DFT results

r²SCAN+U and HSE06 run on CoF2 (space group P42/mnm) finished: ion-clamped dielectric constant = 2.41, ionic dielectric constant = 3.39, RI = 1.55, refractive index anisotropy (Δn) = 0.025, electronic zero-frequency reflectivity R(0) = 0.047, high-frequency polarizability α_∞ = 2.67 Å³ per formula unit [observed: electronic permittivity 2.25 (rutile, single crystal, in the basal plane, 300 K, infrared reflectivity), refractive index 1.547 (at 589 nm, greatest principal value)]
r²SCAN+U shifted to the HSE06 gap run on CoAmO3 (space group C2/m) finished: calculated onset energy in excess of the band gap E_g = 0.13 eV, direct absorption edge (α = 10 μm⁻¹) = 2.61 eV, direct contribution to the absorption coefficient at 589 nm = 0.00 per μm, ideal solar cell efficiency η (thickness L = 0.5 μm, direct absorption) = 10.4 %
DFT-PBEsol run on KNaAg2Te2 (space group P-3m1) finished: bulk modulus K = 27 GPa
r²SCAN with HSE06 band edges run on HgZn2S3 (space group Fdd2), Li on Zn's site, site 8a at 0 0 0.5, in the growth that favours it most finished: energy of defect formation with the Fermi level at the gap centre = 0.06 eV
DFT-r2SCAN run on Tm2CdS4 (space group Fd-3m), for T = 600 K finished: cubic anharmonic force as a percentage of the harmonic force at classical thermal displacements = 28, percentage share of four-phonon interactions in the scattering of heat-conducting phonons = 16, coherences' conductivity κ_C as a percentage of total lattice thermal conductivity = 6
DFT-r2SCAN run on Fe2Al (01-11) surface (space group P-3m1), outermost layer Fe, subsurface Al finished: magnetic moment within the atomic spheres of the uppermost Fe atoms = 2.72 μ_B
r²SCAN+rVV10 run on AgCuSF6 (space group P1) finished: ΔE_f = -1.54 eV/atom
DFT-r2SCAN run on CoNiAl2 (space group P4/mmm) finished: μ_0M_s = 0.25 T, spin polarization P at the Fermi energy = 33 %
DFT-r2SCAN run on La2RhAu2 (space group C2/m) finished: C46 = -7.7 GPa
PET-MAD-S 1.6+D3(BJ) (machine-learned potential) run on Y2SSe2 (space group Immm) (remark: without LO-TO splitting) finished: maximum zone-center phonon frequency (no LO-TO splitting) = 272 cm⁻¹
DFT-r2SCAN run on NbVRh2 (space group P4/mmm) finished: cell volume per atom = 14.6 A^3/atom
r²SCAN with spin–orbit coupling run on Ta3Ru5B2 (space group P4/mbm) (remark: The undoped crystal's own electrons and holes change the coefficient by 10 μV/K or more up to 10²¹ per cm³ at 300 K, up to 10²¹ at 600 K and up to 10²¹ at 900 K, and the second set's often at heavier doping and lower temperature too. Those values, of which some even have their sign reversed, hang on the overlap, and on giving electrons and holes the same relaxation time. r2SCAN can close a real gap. HSE06 gives these bands no gap) finished: Seebeck coefficient along a at zero doping and T = 300 K = 21 uV/K, Seebeck coefficient along a at zero doping and T = 600 K = 47 uV/K, Seebeck coefficient along a at zero doping and T = 900 K = 63 uV/K, intrinsic c-axis thermopower at 300 K = -4 uV/K, intrinsic c-axis thermopower at 600 K = -9 uV/K, intrinsic c-axis thermopower at 900 K = -13 uV/K
DFT-r2SCAN run on Co3Rh4 (space group I4/mmm) finished: DOS(E_F) = 0.96 per eV per atom
r²SCAN+U shifted to the HSE06 gap run on LiZn2Mn3O8 (space group C2/m) finished: calculated onset energy in excess of the band gap E_g = 0.58 eV, direct absorption edge (α = 10 μm⁻¹) = 3.81 eV, direct contribution to the absorption coefficient at 589 nm = 0.00 per μm, ideal solar cell efficiency η (thickness L = 0.5 μm, direct absorption) = 8.8 %
DFT-r2SCAN run on Cu3Zn2Al (space group Cmmm) finished: Fermi-level DOS projected onto Cu 3d orbitals (per eV per Cu atom) = 0.056, Fermi-level DOS projected onto Zn 3d orbitals (per eV per Zn atom) = 0.006, Fermi-level DOS projected onto Al 3p orbitals (per eV per Al atom) = 0.28
HSE06+D3 run on GeH3Cl (space group Cmc21), under 4 GPa pressure finished: cell volume per atom = 12.9 A^3/atom
r²SCAN+rVV10 run on cubic Al(111)/tetragonal CuBSe2(110) junction (remark: this method failed a lab check: work of separation) finished: work of separation = 0.685 J/m2
r²SCAN with HSE06 band edges run on Bi3InMo2O12 (space group C2/c), Mo on In's site finished: unpaired-spin count for q = +3 = 0.00, unpaired-spin count for q = +2 = 1, unpaired-spin count for q = +1 = 2, unpaired-spin count for q = 0 = 3
DFT-r2SCAN run on Ti3Ru2Pt (space group P4/mmm) finished: electron occupation of the 3d subshell per titanium atom = 2.8, occupied Ti 3d band center relative to the Fermi level = -2.95 eV, electron occupation of the 4d subshell per ruthenium atom = 7.4, occupied Ru 4d band center relative to the Fermi level = -3.32 eV, electron occupation of the 5d subshell per platinum atom = 8.9, occupied Pt 5d band center relative to the Fermi level = -4.60 eV
DFT-r2SCAN run on CaFeO3 (space group P21/c) finished: ΔE_f = -2.27 eV/atom
OFR2 run on Ba3SrAu4 (space group Im-3m), neutral Ba vacancy, 32-atom cell, from the pure elements (remark: doubtful: it includes the strain energy of another functional's geometry) finished: E_form = 1.74 eV
DFT-r2SCAN run on Ti5C4Bi (space group P63/mmc) finished: ΔE_f = -0.81 eV/atom
PET-OMAD-S (machine-learned potential) run on ScTaO4 (space group P21/c) finished: shear modulus (VRH average) = 93.99 GPa, VRH Young's modulus = 243.7 GPa, ν_H = 0.296, longitudinal sound velocity v_l (polycrystalline) = 6.912 km s⁻¹, polycrystalline transverse sound velocity = 3.717 km s⁻¹, elastic Debye temperature θ_D = 542.8 K
r²SCAN with HSE06 band edges run on Y4Si2O7S3 (space group I41/amd), S antisite on the O site, 8e site at (0, 0.25, 0.15), most favorable growth conditions for the defect finished: energy of defect formation with the Fermi level at the gap centre = 1.95 eV
r²SCAN+rVV10 run on SnGeS2 (space group Pmc21), for T = 600 K finished: phonon frequency at 50% of cumulative κ_lat (grain size 100 nm) = 56 cm⁻¹, phonon frequency at 90% of cumulative κ_lat (grain size 100 nm) = 123 cm⁻¹
DFT-HSE06 run on CrNi2Ag (space group P4/mmm), under 5 GPa pressure finished: softest optical mode frequency at q = 0 (negative if unstable) = 105.6 cm⁻¹
DFT-r2SCAN run on CaAl2Sn2 (space group P-3m1) finished: unscreened free-carrier plasma energy ħω_p = 2.08 eV, unscreened plasma energy (minimum over polarisation directions) = 1.52 eV, lowest volume plasmon energy E_p = 13.23 eV, opaque-surface solar absorptance α_sol = 53 %, VLT (10 nm film) = 16 %, hyperbolic bandwidth = 0.00 eV
DFT-r2SCAN run on BaCrSe2F (space group P21/m), for T = 600 K finished: lattice contribution to the thermal conductivity parallel to a = 1.1 W/(m·K), b-direction phonon thermal conductivity k_ph = 1.9 W/(m·K), c-axis lattice thermal conductivity = 0.74 W/(m·K)
DFT-r2SCAN run on Mo2Ag2CoAl3 (space group P4mm) finished: elastic constant C13 = 93.97 GPa, elastic constant C33 = 227.4 GPa, elastic constant C44 = 74.40 GPa, largest local spin magnetic moment μ_spin = 1.935 μ_B, ν_H = 0.329
r²SCAN with HSE06 band edges run on YP5 (space group P21/m), interstitial H, in the growth that favours it most finished: energy of defect formation with the Fermi level at the gap centre = 0.94 eV
DFT-r2SCAN run on Sc2CuGa8 (112) surface (space group P4/mmm) finished: WF = 4.24 eV
DFT-r2SCAN run on YMg5 (space group P-62m) finished: free-carrier plasma frequency = 4.10 eV, rms electron group velocity at E_F = 5.77 ×10⁵ m/s, ρλ = 18.6 ×10⁻¹⁶ Ω m², smallest principal plasma frequency = 3.58 eV, maximum plasma energy ħω_p = 4.34 eV, best-axis ρλ = 18.2 ×10⁻¹⁶ Ω m²